Simulation summary

compound & space group & system & measured & theory & remark & result \\
\hline
vaterite-type YBO3 & C2/c & - & bulk modulus 164 GPa (monoclinic pseudo-vaterite, high-pressure powder XRD) & DFT (r2SCAN) & - & dE_g/dP 28.2 meV/GPa; computed change in band gap per unit volumetric strain -4.90 eV; computed dE_g^dir/d ln V -4.98 eV; bulk modulus 174 GPa \\
C$_{10}$H$_{10}$N$_{2}$S$_{6}$Zn & C2/c & zinc vacancy (VZn) & - & r²SCAN+rVV10 with HSE06 band edges & further charges may be stable & ZPL energy for hole capture by the -1 charge state 2.82 eV \\
Ag$_{2}$In$_{2}$SSe$_{3}$ & Pm & uniaxial strain ε = +2% along [010] & - & PET-OMat-S (machine-learned potential) & - & lowest zone-center optical phonon frequency (negative if imaginary) 21.66 cm⁻¹ \\
yttrium aluminum monoclinic & P2$_{1}$/c & calculated at 300 K & - & DFT (r2SCAN) & - & single-grain lattice thermal conductivity κ$_{l}$ (a axis, 100 nm grain) 2.7 W/m-K; lattice contribution to the thermal conductivity along b within one grain of size 100 nm 2.2 W/m-K; lattice contribution to the thermal conductivity along c within one grain of size 100 nm 1.9 W/m-K \\